DFT results

monoclinic Li2AgF4 (C2/c, No. 15) by r2SCAN shifted to the HSE06 gap → refractive index n along [010] at λ = 589 nm 1.54, RI at 589 nm (along c) 1.66, RI (589 nm, ⊥ bc plane) 1.84
dhcp La (P63/mmc) by revPBE → bulk modulus 24 GPa [experimental value: bulk modulus 27.9 GPa (α, 298 K)]
orthorhombic NaCuZrSe2S (Cmcm, No. 63) by r2SCAN → energy above the convex hull 6 meV atom⁻¹, crystal binding energy relative to isolated atoms 4.41 eV/atom, calculated density 4.83 g/cm^3
orthorhombic YZn (Pnma, No. 62) by r2SCAN → E_f -0.4 eV/atom [experimental value: YZn (Pm-3m): formation enthalpy -89.7 kJ/mol (extrapolated from higher temperatures, at 298 K, from the vapour pressure of zinc)]
monoclinic HoYO2Te (P2_1/m, No. 11) by r2SCAN → average volume of holmium atoms by Bader partitioning 14.8 Å^3, average volume of yttrium atoms by Bader partitioning 13.9 Å^3, average volume of oxygen atoms by Bader partitioning 13.9 Å^3, average volume of tellurium atoms by Bader partitioning 44.1 Å^3
triclinic C10H16O4S2 (P-1, No. 2) by r2SCAN+rVV10 → elastic constant C44 9.0 GPa, elastic constant C55 10.8 GPa, elastic constant C66 6.8 GPa, elastic constant C14 -1.6 GPa, elastic constant C15 1.1 GPa, elastic constant C16 0.6 GPa
tetragonal SrCaTc2O8 (I-4, No. 82) by r2SCAN → energy above the convex hull 8 meV atom⁻¹, crystal binding energy relative to isolated atoms 5.52 eV/atom, calculated density 4.53 g/cm^3
tetragonal HfCuSi2 (P4/nmm, No. 129) by r2SCAN → magnetic moment 0.0 Bohr magnetons per atom
hexagonal Hf6PtSe2 (P-62m, No. 189) by r2SCAN → Fermi-level DOS including spin-orbit effects 0.44 per eV per atom
tetragonal AuAlSn (P4_2/mmc, No. 131), 1:1 superlattice by HSE06 (remark: doubtful: it includes the strain energy of another functional's geometry) → E_f -0.2 eV/atom
tetragonal Hg2SnSiAs4 (I-4, No. 82) by G₀W₀@HSE06 with spin-orbit coupling → E_inv (G0W0, negative for inverted bands) -0.17 eV, energy margin of the class assignment at the G0W0 level 0.12 eV, lasting inversion energy from one-shot GW 0.00 eV
Fr2NaInF6 (Fm-3m), (110) surface, 12.7 Å film by PET-MAD-S 1.6 (machine-learned potential) → surface energy 0.4 J/m^2
Tb2O2S (P-3m1) by r2SCAN (remark: 4f levels left out) → bandgap pressure coefficient α_P 17.7 meV/GPa, calculated band gap volume deformation potential -2.29 eV, calculated dE_g^dir/d ln V -3.34 eV, modulus of hydrostatic compression 130 GPa
cristobalite-type BPO4 by r2SCAN → 1D u_rms(B) at 298 K 0.069 Å, 1D u_rms(P) at 298 K 0.060 Å, 1D u_rms(O) at 298 K 0.079 Å
monoclinic InNbO4 (C2/m, No. 12), Ti replacing Nb by r2SCAN with HSE06 band edges (remark: further charges may be stable) → ZPL of the conduction-band-to-defect transition (initial charge state 0) 3.86 eV, structural relaxation energy after a defect of charge 0 captures an electron 1.28 eV, mean energy of the phonons coupled to electron capture by a center of charge 0 59 meV, lower-bound Huang-Rhys factor for capture of an electron by the defect with charge 0 21.8, classical barrier for nonradiative electron capture in the 0 charge state 1.30 eV, emission peak energy for radiative electron capture in charge state 0 2.58 eV
rhombohedral Te4O9 (R-3, No. 148), Ge replacing Te (6-fold site), 1 out of 8 by HSE12 (remark: doubtful: the moment doesn't fit the electron count, so bands are partly filled on this k-mesh) → calculated widest gap in the density of states around E_F 3.265 eV, calculated energy separation between the highest filled and lowest empty states 0.000 eV, net spin magnetisation per cell 1 μ_B, highest spin magnetic moment among all atomic sites 0.121 μ_B
monoclinic MgAu2O4 (C2/c, No. 15) by HSE06 → calculated E_gap 2.8 eV
monoclinic KTi6C4O4 (P2_1/m, No. 11) by r2SCAN → E_f -1.9 eV/atom
rhombohedral Hf2WMn3 (R-3m, No. 166) by r2SCAN → mean atomic volume 16 A^3/atom
monoclinic BaSi7N10 (Pc, No. 7) by r2SCAN shifted to the HSE06 gap → n(589 nm) nearly ⊥ ab 2.00, refractive index n along [010] at λ = 589 nm 2.00, 589 nm refractive index along an indicatrix axis inclined at 8° to a 2.01
hexagonal AgF2H (P6_3/mmc, No. 194) by rSCAN → CBM effective mass 0.56 mₑ
rhombohedral ZrAu4Zn3 (R-3m, No. 166) by r2SCAN → width of the hyperbolic frequency range 0.00 eV, average interband ε₂ between 800 and 2500 nm 46
Sr6TiO8 (Fm-3m), Ho on Sr's site by r2SCAN with HSE06 band edges (remark: further charges may be stable) → zero-phonon energy for hole capture at a centre of charge 0 3.59 eV, relaxation energy E_rel (hole capture, initial charge 0) 1.18 eV, average phonon energy for hole capture in charge state 0 54 meV, lower bound to the Huang-Rhys S factor for hole capture at a centre in charge state 0 22.1, classical hole capture barrier from the configuration coordinate diagram (initial charge 0) 1.22 eV, peak emission energy E_em for hole capture at charge 0 (if radiative) 2.40 eV
tetragonal CaY5Mg4 (P4/mmm, No. 123) by r2SCAN → modulus of rigidity 24.1 GPa, elastic modulus 59.8 GPa, lateral contraction ratio ν 0.24, calculated density 3.25 g/cm^3, modulus of hydrostatic compression 38.5 GPa, elastic anisotropy (universal index) 1.9